DFT results

Within HSE06, Cd3Mg2Se5 [R3m] is found to have a calculated band gap of 1.94 eV. Within HSE06, a bismuth antisite on the aluminum site in Bi₃Al₅O₁₂ [Ia3̄d] (site 16a at 0 0 0) (remark: further charges may be stable) is found to have a (+2/0) CTL above the VBM of 1.32 eV and a (+2/0) CTL below the CBM of 3.05 eV. Within r2SCAN, KNaPtTe [Pmmn] is found to have an atomic volume of 28.3 Å³ per atom. When DyFeO3 (Pnma) is measured, the band gap is 2.1 eV (nanostructure). DyFeO3 [Pnma] was studied in r2SCAN0 (remark: 4f levels left out), where its calculated E_g (direct) equals 5.13 eV. Within r2SCAN+rVV10 with HSE06 band edges, a RuO₂(110) contact to monolayer BiOCl (remark: the sheet didn't stay whole; this method failed a lab check: a barrier's change between two contacts, against spectra) is found to have a p-type Schottky barrier of 3.01 eV. TiPtPdAu [I4̄m2] was studied in SevenNet-l3i5 (machine-learned potential), where its atomic volume equals 16.0 Å³ per atom. CdC2O2N2H6I2 [P-1] was studied in r2SCAN and r2SCAN+rVV10, where its maximum polar-mode LO frequency ω_LO equals 3583 cm⁻¹. In the lab, ZrSe3 (P21/m) shows a volume of 23.89 Å³/atom (diffraction). Within r2SCAN+rVV10, ZrSe₃ [P2₁/m] is found to have an atomic volume of 24.1 Å³ per atom.